Simulation summary

double perovskite Sr2TbRuO6 by r²SCAN -> bulk over shear modulus 2.11, longitudinal sound speed 6.20 km/s, transverse sound speed 3.34 km/s, mean sound speed 3.73 km/s, Debye temperature 463 K, minimum lattice thermal conductivity 1.2 W/(m K)
SrCaZnN2 [I4mm] by r²SCAN -> bulk over shear modulus 1.91, longitudinal sound speed 5.65 km/s, transverse sound speed 3.14 km/s, mean sound speed 3.50 km/s, Debye temperature 400 K, minimum lattice thermal conductivity 0.98 W/(m K)
La6AsP2Te3 [C2/m] by r2SCAN+rVV10 (remark: metallic, and in good metals electrons carry most of the heat) -> bulk over shear modulus 1.79, longitudinal sound speed 4.41 km/s, transverse sound speed 2.50 km/s, mean sound speed 2.78 km/s, Debye temperature 264 K, minimum lattice thermal conductivity 0.53 W/(m K)
Zn3Fe4Mo6O24 [P-1] by r2SCAN+U -> bulk over shear modulus 2.42, longitudinal sound speed 4.43 km/s, transverse sound speed 2.29 km/s, mean sound speed 2.56 km/s, Debye temperature 317 K, minimum lattice thermal conductivity 0.87 W/(m K)
La4PdZn3 [P4/mmm] by r²SCAN (remark: metallic, and in good metals electrons carry most of the heat) -> bulk over shear modulus 2.72, longitudinal sound speed 3.44 km/s, transverse sound speed 1.71 km/s, mean sound speed 1.92 km/s, Debye temperature 193 K, minimum lattice thermal conductivity 0.43 W/(m K)
Ca2Pd3Sn [R-3m] by r²SCAN (remark: metallic, and in good metals electrons carry most of the heat) -> bulk over shear modulus 2.58, longitudinal sound speed 4.43 km/s, transverse sound speed 2.24 km/s, mean sound speed 2.51 km/s, Debye temperature 274 K, minimum lattice thermal conductivity 0.67 W/(m K)
Mg2Pt9Ge [P4/mmm] by r²SCAN (remark: metallic, and in good metals electrons carry most of the heat) -> bulk over shear modulus 2.74, longitudinal sound speed 4.31 km/s, transverse sound speed 2.13 km/s, mean sound speed 2.40 km/s, Debye temperature 288 K, minimum lattice thermal conductivity 0.78 W/(m K)
FeCr2Te4 [C2/m] by r²SCAN (remark: metallic, and in good metals electrons carry most of the heat) -> bulk over shear modulus 1.68, longitudinal sound speed 3.63 km/s, transverse sound speed 2.09 km/s, mean sound speed 2.32 km/s, Debye temperature 238 K, minimum lattice thermal conductivity 0.52 W/(m K); vs expt.: Debye temperature = 199 K (single crystal, calorimetric, T^3 term of the heat capacity)